Calculated properties

According to r2SCAN, PrCuAl in P-62m (remark: 4f levels left out) has a computed band gap of 0.0 eV.
At the r2SCAN and r2SCAN+rVV10 level, K₄ZnAs₂ in R3̄m shows an electronic permittivity of 4.50, an ionic permittivity of 3.19, a refractive index of 2.12, a birefringence of 0.342, a reflectance below the gap of 0.129 and an electronic polarisability of 32.1 Å³ per formula unit.
According to r2SCAN, Au₂CuGa in Amm2 has a mean Bader basin volume (Au) of 19.2 Å³, a mean Bader basin volume (Cu) of 11.5 Å³ and a mean Bader basin volume (Ga) of 12.1 Å³.
At the r2SCAN with spin–orbit coupling level, p-type transport in K₂AgTaS₄ in Fddd shows a Seebeck coefficient at 600 K (doping 1e+18 per cm³) of 707 μV/K, a Seebeck coefficient at 600 K (doping 1e+19 per cm³) of 509 μV/K, a Seebeck coefficient at 600 K (doping 1e+20 per cm³) of 314 μV/K and a Seebeck coefficient at 600 K (doping 1e+21 per cm³) of 141 μV/K.
According to HSE06, MgBeZn₂Te₄ in R3m has a density of 4.924 g/cm³, a mean distance to the nearest neighbour of 2.594 Å, a lattice constant a of 4.300 Å, a lattice constant c of 42.62 Å and a mean distance from the Te site to its 4 nearest neighbours of 2.646 Å.
At the r2SCAN level, BaAu2GaAl in P4/nmm shows a volume of 23 Å³/atom.
At the r2SCAN level, VNiPd in C2/m shows a bulk modulus of 198 GPa.
At the r2SCAN level, WCuAl₂ in Cmmm shows a bulk modulus of 169 GPa.
At the r2SCAN+rVV10 level, Ba₃GeSe₅ in Pnma shows an energy above hull of 3 meV/atom, a cohesive energy of 4.47 eV/atom and a density of 5.27 g/cm³.
According to r2SCAN, Ag3TeSeS2F in Cm has an electron effective mass of 0.54 m_e.
Experimentally, HgI (I4/mmm) at ambient pressure has a volume of 34.92 Å³/atom (150 K, diffraction). According to LDA, HgI in Pm3̄m (at 0.5 GPa) has a volume of 27 Å³/atom.
According to r2SCAN with HSE06 band edges, a Pd vacancy in Ca₂PdO₄ in Pbam (remark: further charges may be stable) has a zero phonon line (hole capture at charge -2) of 1.65 eV, a relaxation energy (hole capture at charge -2) of 0.34 eV, a mean phonon energy (hole capture at charge -2) of 38 meV, a lower bound on the Huang Rhys factor (hole capture at charge -2) of 8.9, a classical barrier to nonradiative capture (hole capture at charge -2) of 1.27 eV and an emission peak if radiative (hole capture at charge -2) of 1.31 eV.
According to r2SCAN, NaCaBiF₆ in P3 has a computed least direct gap with spin-orbit coupling of 4.83 eV.
At the LDA level, CaAgSeCl in R3̄m shows a lowest optical phonon at the zone centre (negative if imaginary) of 50.17 cm⁻¹.
According to r2SCAN, NbMnNi₁₄ in P4/mmm has a field gradient Vzz (Nb) of -2.32 ×10²¹ V/m², a field gradient's asymmetry (Nb) of 0.00, a quadrupole coupling size (Nb) of 18.0 MHz, a highest NQR line (Nb) of 2.99 MHz, a field gradient Vzz (Mn) of -0.72 ×10²¹ V/m² and a field gradient's asymmetry (Mn) of 0.00.
At the r2SCAN+rVV10 level, LiAg₂UCl₈ in P2/m shows a magnetic moment of 0.0 μB/atom.
According to r2SCAN, rock salt LaS (at the lattice parameters of ThS) (remark: doubtful) has a mean Fermi velocity of 7.782 10⁵ m/s.
At the r2SCAN level, a neutral Si vacancy (site 7 of 10) in Sn₃GeSi₁₀ in R3m (42 atoms per supercell, pure elements as reference) (remark: doubtful: a label or description may not fit the structure that was computed) shows a formation energy of 1.4 eV.
At the HSE06 level, Ba2GdGaS5 in P-1 shows a computed band gap of 3.0 eV.
According to r2SCANh, VO in Pmmn has a computed band gap of 2.9 eV.
At the HSE06 level, Tl2Cu2MnBr6 in C2/m shows a computed least direct gap of 3.23 eV and a computed band gap with spin-orbit coupling of 3.13 eV.
According to r2SCAN, Y₃Mg₄ in I4/mmm has a colour CIELAB (L*) of 80, a colour CIELAB (a*) of 0.00, a colour CIELAB (b*) of 3 and a colour CIELAB (C*) of 3.
At the r2SCAN level, KCo₅Se₈ in C2/m shows an energy above hull of 21 meV/atom, a cohesive energy of 3.63 eV/atom and a density of 6.09 g/cm³.
As measured, BaCuTeF (P4/nmm) has a band gap of 2.3 eV (P4/nmm, 298 K, bulk) and a band gap of 2.3 eV. According to HSE06, BaCuTeF in P4/nmm has a computed least direct gap of 1.94 eV and a computed band gap with spin-orbit coupling of 1.72 eV.